{"compound": "Ba5Ru2O11", "space_group": "#15", "method": "HSE06", "calculated energy band gap [eV]": 2.7}
{"compound": "CaS2O7", "space_group": "#2", "method": "HSE06", "calculated energy band gap [eV]": 7.7}
{"compound": "OsSbS", "space_group": "#14", "experimental value": "band gap 1.2 eV (powder, 300 K, handbook value)", "method": "GW (G₀W₀@r2SCAN)", "calculated energy band gap [eV]": 1.6}
{"compound": "CaSc2SnO6", "space_group": "R3", "system": "on the lattice of CaY2SnO6", "method": "HSE06", "calculated energy band gap [eV]": 4.7}
{"compound": "C18H10Te2", "space_group": "#14", "method": "GW (G₀W₀@r2SCAN)", "calculated energy band gap [eV]": 3.6}
{"compound": "3R-MoS2", "space_group": "R3m", "system": "-1% uniaxial strain along [1-100]", "method": "GFN1-xTB (tight binding)", "remark": "doubtful: it relaxed to a cell whose proportions differ from the given one's by over 8%", "calculated energy band gap [eV]": 1.1}
{"compound": "CoNiCa2N2", "space_group": "#47", "method": "r2SCAN", "calculated energy band gap [eV]": 0.1}
{"compound": "NbLi4RbO5", "space_group": "#2", "method": "HSE06", "calculated energy band gap [eV]": 5.6}
{"compound": "Au(O2)F", "space_group": "C2221", "method": "HSE06", "calculated energy band gap [eV]": 1.9}
{"compound": "TiMoV2N4", "space_group": "#187", "method": "r2SCAN", "calculated energy band gap [eV]": 0.0}
{"compound": "CrBiCa2O6", "space_group": "#11", "method": "HSE06", "calculated energy band gap [eV]": 1.9}
{"compound": "SnIn2F6", "space_group": "#12", "method": "PBEsol", "remark": "doubtful", "calculated energy band gap [eV]": 1.9}
{"compound": "NdCoGe", "space_group": "P4/nmm", "method": "r2SCAN", "remark": "4f levels left out", "calculated energy band gap [eV]": 0.0}
{"compound": "Ni7Co", "space_group": "#187", "method": "HSE06", "calculated energy band gap [eV]": 0.0}
{"compound": "ordered SrS0.2Se0.8", "space_group": "#71", "method": "N12-SX", "calculated energy band gap [eV]": 3.2}
{"compound": "In2AsN", "space_group": "#123", "method": "HSE06", "calculated energy band gap [eV]": 0.0}
{"compound": "TiCu2SeTe2", "space_group": "#36", "method": "LDA", "calculated energy band gap [eV]": 0.0}
{"compound": "Ni0.5Zn0.5CO3", "space_group": "R-3c", "system": "random alloy", "method": "HSE06", "calculated energy band gap [eV]": 5.3}
{"compound": "Sr3SiO", "space_group": "Imma", "experimental value": "Sr3SiO (Pnma): optical gap 0.84 eV (from a Tauc plot for a direct gap, at room temperature, by diffuse reflectance, on a pressed powder)", "method": "HSE06", "calculated energy band gap [eV]": 0.6}
{"compound": "PbGeTe6", "space_group": "#123", "method": "HSE06", "calculated energy band gap [eV]": 0.0}
{"compound": "PdRhLaSbAs", "space_group": "#129", "method": "r2SCAN", "calculated energy band gap [eV]": 0.0}
{"compound": "Ni1.25Mg0.75V2O7", "space_group": "#14", "system": "random mixed crystal", "method": "HSE06", "calculated energy band gap [eV]": 4.0}
{"compound": "Pd2B", "space_group": "#58", "system": "P = 4 GPa", "method": "WC", "calculated energy band gap [eV]": 0.0}
{"compound": "TlCs2I3", "space_group": "#71", "method": "HSE06", "calculated energy band gap [eV]": 4.2}
{"compound": "PbHg2S2I2", "space_group": "P4/mbm", "method": "HSE06", "calculated energy band gap [eV]": 2.3}
{"compound": "CuAg2CsS2", "space_group": "#12", "method": "HSE06", "calculated energy band gap [eV]": 2.6}
{"compound": "α-Fe2O5P", "method": "r2SCAN+U", "calculated energy band gap [eV]": 1.4}
{"compound": "ZnSeF", "space_group": "C2", "system": "+2.4% biaxial strain in the (001) plane", "method": "r2SCAN", "calculated energy band gap [eV]": 1.8}
{"compound": "FeRu2LaO6", "space_group": "#146", "method": "r2SCAN", "calculated energy band gap [eV]": 0.0}
{"compound": "Ga2Ba3(110)", "space_group": "#15", "system": "18.4 Å thick film", "method": "PBEsol", "calculated energy band gap [eV]": 0.0}
{"compound": "MgDyKBr6", "space_group": "#163", "method": "r2SCAN+rVV10", "remark": "4f levels left out", "calculated energy band gap [eV]": 4.9}
{"compound": "Lu2NiIrAl4", "space_group": "Amm2", "method": "MS-PBEl", "calculated energy band gap [eV]": 0.0}